First-principles data

Al₂STe₂ [Imm2, #44] by GGA-PBEsol → lowest optical phonon frequency at Γ (imaginary shown as negative) 70.55 1/cm, ε∞ (isotropic average) 7.082, orientation-averaged linear thermal expansion coefficient αL(300 K) 8.912 ppm/°C, thermodynamic Grüneisen parameter γth at 300 K 0.458, molar heat capacity at constant pressure and 300 K 113.15 J/(mol K), entropy at 298.15 K 171.30 J/(mol K)
Sr2RuH6 [Fm-3m] by PET-OMAD-S (machine-learned potential) → lowest optical phonon frequency at Γ (imaginary shown as negative) 130.0 1/cm, orientation-averaged linear thermal expansion coefficient αL(300 K) 17.11 ppm/°C, thermodynamic Grüneisen parameter γth at 300 K 1.381, molar heat capacity at constant pressure and 300 K 117.09 J/(mol K), entropy at 298.15 K 133.56 J/(mol K)
Ti₄CN₃ [Cmmm, #65] by r²SCAN → lowest optical phonon frequency at Γ (imaginary shown as negative) 182.7 1/cm, orientation-averaged linear thermal expansion coefficient αL(300 K) 6.443 ppm/°C, thermodynamic Grüneisen parameter γth at 300 K 1.785, molar heat capacity at constant pressure and 300 K 146.32 J/(mol K), entropy at 298.15 K 111.60 J/(mol K)
InScO3 [R3c] by PET-OMAD-S (machine-learned potential) → lowest optical phonon frequency at Γ (imaginary shown as negative) 138.1 1/cm, orientation-averaged linear thermal expansion coefficient αL(300 K) 7.771 ppm/°C, CTE perpendicular to c at 300 K 5.378 ppm/°C, linear expansion coefficient α∥c at 300 K 12.56 ppm/°C, thermodynamic Grüneisen parameter γth at 300 K 1.414, molar heat capacity at constant pressure and 300 K 100.30 J/(mol K)
Ru₆WTi [P4/mmm, #123] by GGA-PBEsol → lowest optical phonon frequency at Γ (imaginary shown as negative) 115.4 1/cm, orientation-averaged linear thermal expansion coefficient αL(300 K) 7.819 ppm/°C, thermodynamic Grüneisen parameter γth at 300 K 2.429, molar heat capacity at constant pressure and 300 K 198.96 J/(mol K), entropy at 298.15 K 268.88 J/(mol K)
BSi₂P [I-42d, #122] by r²SCAN → lowest optical phonon frequency at Γ (imaginary shown as negative) 218.5 1/cm, orientation-averaged linear thermal expansion coefficient αL(300 K) 3.303 ppm/°C, thermodynamic Grüneisen parameter γth at 300 K 0.653, molar heat capacity at constant pressure and 300 K 70.04 J/(mol K), entropy at 298.15 K 56.80 J/(mol K)
Nb [Fd-3m, #227] by r²SCAN → lowest optical phonon frequency at Γ (imaginary shown as negative) 125.3 1/cm, orientation-averaged linear thermal expansion coefficient αL(300 K) 6.134 ppm/°C, thermodynamic Grüneisen parameter γth at 300 K 1.524, molar heat capacity at constant pressure and 300 K 24.41 J/(mol K), entropy at 298.15 K 34.00 J/(mol K); vs measured: Nb (Im-3m): linear thermal expansion coefficient = 7 10⁻⁶/K (293 K, selected literature value), Grüneisen parameter = 1.59 (298 K, ultrasonic bulk modulus with handbook expansion and heat capacity), heat capacity = 24.6 J/(mol K) (standard conditions); Nb (bcc, Im-3m): standard entropy = 36.4 J/(mol K) (298.15 K)
TiTa₂ [I4/mmm, #139] by PET-OMAD-S (machine-learned potential) → lowest optical phonon frequency at Γ (imaginary shown as negative) 135.6 1/cm, orientation-averaged linear thermal expansion coefficient αL(300 K) 8.658 ppm/°C, thermodynamic Grüneisen parameter γth at 300 K 1.629, molar heat capacity at constant pressure and 300 K 73.17 J/(mol K), entropy at 298.15 K 122.43 J/(mol K)
SnHf₂GeO₈ [Cmmm, #65] by PET-OMAD-S (machine-learned potential) → lowest optical phonon frequency at Γ (imaginary shown as negative) 79.31 1/cm, orientation-averaged linear thermal expansion coefficient αL(300 K) 4.048 ppm/°C, thermodynamic Grüneisen parameter γth at 300 K 0.927, molar heat capacity at constant pressure and 300 K 228.6 J/(mol K), entropy at 298.15 K 224.4 J/(mol K)
Al₂AsSb [P-4m2, #115] by PET-OMAD-S (machine-learned potential) → lowest optical phonon frequency at Γ (imaginary shown as negative) 77.62 1/cm, orientation-averaged linear thermal expansion coefficient αL(300 K) 3.837 ppm/°C, thermodynamic Grüneisen parameter γth at 300 K 0.458, molar heat capacity at constant pressure and 300 K 90.16 J/(mol K), entropy at 298.15 K 123.08 J/(mol K)
SnSi₅ [Imm2, #44] by GGA-PBEsol → lowest optical phonon frequency at Γ (imaginary shown as negative) 84.73 1/cm, orientation-averaged linear thermal expansion coefficient αL(300 K) 2.932 ppm/°C, thermodynamic Grüneisen parameter γth at 300 K 0.458, molar heat capacity at constant pressure and 300 K 125.22 J/(mol K), entropy at 298.15 K 141.42 J/(mol K)
SnSi₄C₅ [I-4m2, #119] by PET-OMAD-S (machine-learned potential) → lowest optical phonon frequency at Γ (imaginary shown as negative) 134.6 1/cm, orientation-averaged linear thermal expansion coefficient αL(300 K) 2.846 ppm/°C, thermodynamic Grüneisen parameter γth at 300 K 0.767, molar heat capacity at constant pressure and 300 K 149.0 J/(mol K), entropy at 298.15 K 116.0 J/(mol K)
PbSi₇ [Cmm2, #35] by PET-OMAD-S (machine-learned potential) → lowest optical phonon frequency at Γ (imaginary shown as negative) 56.96 1/cm, orientation-averaged linear thermal expansion coefficient αL(300 K) 1.141 ppm/°C, thermodynamic Grüneisen parameter γth at 300 K 0.158, molar heat capacity at constant pressure and 300 K 168.24 J/(mol K), entropy at 298.15 K 208.32 J/(mol K)
Al2PAs [P21/m] by PET-OMAD-S (machine-learned potential) → lowest optical phonon frequency at Γ (imaginary shown as negative) 51.09 1/cm, orientation-averaged linear thermal expansion coefficient αL(300 K) 3.483 ppm/°C, thermodynamic Grüneisen parameter γth at 300 K 0.434, molar heat capacity at constant pressure and 300 K 86.92 J/(mol K), entropy at 298.15 K 102.84 J/(mol K)
Rh₂As [Fm-3m, #225] by r²SCAN → lowest optical phonon frequency at Γ (imaginary shown as negative) 220.8 1/cm, orientation-averaged linear thermal expansion coefficient αL(300 K) 8.165 ppm/°C, thermodynamic Grüneisen parameter γth at 300 K 2.028, molar heat capacity at constant pressure and 300 K 71.55 J/(mol K), entropy at 298.15 K 92.01 J/(mol K)
CuAu-ordered AlCuSe₂ by PET-OMAD-S (machine-learned potential) → lowest optical phonon frequency at Γ (imaginary shown as negative) 66.92 1/cm, orientation-averaged linear thermal expansion coefficient αL(300 K) 5.524 ppm/°C, thermodynamic Grüneisen parameter γth at 300 K 0.653, molar heat capacity at constant pressure and 300 K 92.40 J/(mol K), entropy at 298.15 K 136.64 J/(mol K)
AlCu₂Ag [P-6m2, #187] by PET-OMAD-S (machine-learned potential) → lowest optical phonon frequency at Γ (imaginary shown as negative) 76.30 1/cm, orientation-averaged linear thermal expansion coefficient αL(300 K) 17.10 ppm/°C, CTE perpendicular to c at 300 K 15.46 ppm/°C, linear expansion coefficient α∥c at 300 K 20.37 ppm/°C, thermodynamic Grüneisen parameter γth at 300 K 2.206, molar heat capacity at constant pressure and 300 K 96.84 J/(mol K)
HfO2 [P42/nmc], at 7.5 GPa by GGA-PBEsol → lowest optical phonon frequency at Γ (imaginary shown as negative) 112.8 1/cm, orientation-averaged linear thermal expansion coefficient αL(300 K) 7.948 ppm/°C, CTE perpendicular to c at 300 K 7.052 ppm/°C, linear expansion coefficient α∥c at 300 K 9.739 ppm/°C, thermodynamic Grüneisen parameter γth at 300 K 1.956, molar heat capacity at constant pressure and 300 K 56.40 J/(mol K); vs measured: HfO2 (P21/c) at ambient pressure: linear thermal expansion coefficient = 5.27 10⁻⁶/K (295 K, compiled room-temperature measurements); HfO2 (phase not stated) at ambient pressure: linear thermal expansion coefficient = 6.5 10⁻⁶/K (technical insulator ceramic), linear thermal expansion coefficient = 6.19 10⁻⁶/K (297 to 811 K), heat capacity = 60.3 J/(mol K) (298 K)
SnCdAs₂ [P-4m2, #115] by PET-OMAD-S (machine-learned potential) → lowest optical phonon frequency at Γ (imaginary shown as negative) 45.89 1/cm, orientation-averaged linear thermal expansion coefficient αL(300 K) 2.951 ppm/°C, thermodynamic Grüneisen parameter γth at 300 K 0.333, molar heat capacity at constant pressure and 300 K 95.44 J/(mol K), entropy at 298.15 K 160.68 J/(mol K); vs measured: SnCdAs2 (I-42d): linear thermal expansion coefficient = 4.7 10⁻⁶/K (300 K), heat capacity = 97.6 J/(mol K), standard entropy = 173.3 J/(mol K)
V₂W [Fd-3m, #227] by PET-OMAD-S (machine-learned potential) → lowest optical phonon frequency at Γ (imaginary shown as negative) 148.0 1/cm, orientation-averaged linear thermal expansion coefficient αL(300 K) 7.251 ppm/°C, thermodynamic Grüneisen parameter γth at 300 K 1.826, molar heat capacity at constant pressure and 300 K 68.82 J/(mol K), entropy at 298.15 K 84.51 J/(mol K)
CrB-type WB by GGA-PBEsol → lowest optical phonon frequency at Γ (imaginary shown as negative) 156.5 1/cm, orientation-averaged linear thermal expansion coefficient αL(300 K) 5.534 ppm/°C, thermodynamic Grüneisen parameter γth at 300 K 1.948, molar heat capacity at constant pressure and 300 K 38.48 J/(mol K), entropy at 298.15 K 41.62 J/(mol K); vs measured: WB (I41/amd): linear thermal expansion coefficient = 6.9 10⁻⁶/K (293 to 2478 K, approximate), heat capacity = 33.52 J/(mol K) (298.16 K); WB (tetragonal, I41/amd): standard entropy = 33.1 J/(mol K) (298 K)
SnTa₂ [I4/mmm, #139] by PET-OMAD-S (machine-learned potential) → lowest optical phonon frequency at Γ (imaginary shown as negative) 134.2 1/cm, orientation-averaged linear thermal expansion coefficient αL(300 K) 7.631 ppm/°C, CTE perpendicular to c at 300 K 2.998 ppm/°C, linear expansion coefficient α∥c at 300 K 16.90 ppm/°C, thermodynamic Grüneisen parameter γth at 300 K 1.845, molar heat capacity at constant pressure and 300 K 73.14 J/(mol K)
Al₂InSc₃N₆ [P-3m1, #164] by r²SCAN → lowest optical phonon frequency at Γ (imaginary shown as negative) 93.52 1/cm, orientation-averaged linear thermal expansion coefficient αL(300 K) 8.502 ppm/°C, thermodynamic Grüneisen parameter γth at 300 K 1.950, molar heat capacity at constant pressure and 300 K 227.5 J/(mol K), entropy at 298.15 K 200.0 J/(mol K)
PbSi₅C₆ [Pmm2, #25] by GGA-PBEsol → lowest optical phonon frequency at Γ (imaginary shown as negative) 108.3 1/cm, orientation-averaged linear thermal expansion coefficient αL(300 K) 2.774 ppm/°C, thermodynamic Grüneisen parameter γth at 300 K 0.753, molar heat capacity at constant pressure and 300 K 178.9 J/(mol K), entropy at 298.15 K 139.6 J/(mol K)